First-principles data

Q: What does HSE06 give for Br8 Pb1 Pu1 Rb2 (space group P2/m)?
A: The theoretical least direct gap is 1.11 eV.

Task: estimate the HSE06 result for Ce1 K3 S6 Y2 (space group C2/m).
Answer: theoretical least direct gap 2.94 eV

Task: estimate the HSE06 result for Ac1 Br1 N2 Pu1 (space group P2$_1$/m).
Answer: theoretical least direct gap 1.89 eV

Q: What does r2SCAN+rVV10 give for C$_{13}$H$_{10}$BrN$_3$O (space group P$\bar{1}$)?
A: The theoretical least direct gap is 3.35 eV.

Q: What does HSE06 give for RbBiO2 (space group C2/c)?
A: The theoretical least direct gap is 3.05 eV.

Task: estimate the HSE06 result for YCr3(BO3)4 (space group R32).
Answer: theoretical least direct gap 4.90 eV

Q: What does GW (G0W0@HSE06) give for luzonite-type In$_3$GaAs$_4$ (space group P$\bar{4}$3m)?
A: The theoretical least direct gap is 0.69 eV, the quasiparticle weight at valence top is 0.76, the quasiparticle weight at conduction bottom is 0.78, the theoretical band gap with spin-orbit coupling is 0.58 eV and the theoretical least direct gap with spin-orbit coupling is 0.58 eV.
As measured, In0.75Ga0.25As (alloy, F-43m) has a band gap of 0.57 eV (12 K, band-to-band photoluminescence peak). As measured, In3GaAs4 (alloy, F-43m) has a band gap of 0.57 eV (13 K, photoluminescence).

Task: estimate the HSE06 result for Ag1 Cr1 F6 (space group P$\bar{1}$).
Answer: theoretical least direct gap 2.56 eV

Q: What does HSE06 give for Cs3 Pu3 S8 Sn1 (space group R$\bar{3}$m)?
A: The theoretical least direct gap is 0.24 eV.

Task: estimate the r2SCAN result for F2 O1 Pd2 (space group I4$_1$/amd).
Answer: theoretical least direct gap 1.21 eV

Task: estimate the HSE06 result for Na3 P1 S3 (space group P2$_1$3).
Answer: theoretical least direct gap 3.59 eV and theoretical band gap with spin-orbit coupling 3.43 eV

Task: estimate the HSE06 result for Cd1 Te2 Zn1 (space group R3m).
Answer: theoretical least direct gap 1.69 eV, theoretical band gap with spin-orbit coupling 1.38 eV and theoretical least direct gap with spin-orbit coupling 1.38 eV

Q: What does r2SCAN give for H4 Mg1 Yb1 (space group Cmc2$_1$)?
A: The theoretical least direct gap is 0.45 eV and the theoretical band gap with spin-orbit coupling is 0.00 eV.

Task: estimate the HSE06 result for CrMo2Se2S4 (space group R3m).
Answer: theoretical least direct gap 0.79 eV

Task: estimate the HSE06 result for Ag2 Cl6 Hg1 Na2 (space group C2/m).
Answer: theoretical least direct gap 3.09 eV, theoretical band gap with spin-orbit coupling 2.91 eV and theoretical least direct gap with spin-orbit coupling 3.06 eV

Q: What does HSE06 give for Bi1 O6 Ra2 Ta1 (space group R$\bar{3}$)?
A: The theoretical least direct gap is 3.80 eV, the theoretical band gap with spin-orbit coupling is 3.02 eV and the theoretical least direct gap with spin-orbit coupling is 3.02 eV.

Q: What does HSE06 give for C$_{15}$H$_9$ClN$_4$O (space group P$\bar{1}$)?
A: The theoretical least direct gap is 2.71 eV and the theoretical band gap with spin-orbit coupling is 2.67 eV.

Task: estimate the HSE06 result for Ca1 Cd4 O5 (space group I4/m).
Answer: theoretical least direct gap 2.59 eV

Task: estimate the r2SCAN result for strontium germanate (space group P2$_1$/c).
Answer: theoretical least direct gap 4.17 eV
In experiments on SrGeO3 (cubic perovskite, Pm-3m), the smallest direct gap is 3.5 eV.

Task: estimate the HSE06 result for scandium oxide (space group R$\bar{3}$c).
Answer: theoretical least direct gap 6.18 eV
In experiments on Sc2O3 (cubic, Ia-3), the band gap is 6.0 eV.

Task: estimate the r2SCAN+rVV10 result for Ga1 N1 O1 Sn1 (space group Pca2$_1$).
Answer: theoretical least direct gap 2.20 eV and theoretical band gap with spin-orbit coupling 2.19 eV

Q: What does HSE06 give for Na3Ba3Sb2As (space group P-62m)?
A: The theoretical least direct gap is 1.25 eV, the theoretical band gap with spin-orbit coupling is 1.18 eV and the theoretical least direct gap with spin-orbit coupling is 1.18 eV.

Task: estimate the HSE06 result for La2MgTiO6 (space group C2/m).
Answer: theoretical least direct gap 5.00 eV and theoretical band gap with spin-orbit coupling 4.97 eV

Q: What does HSE06 give for EuZnOSe (space group P63mc)?
A: The theoretical least direct gap is 1.28 eV.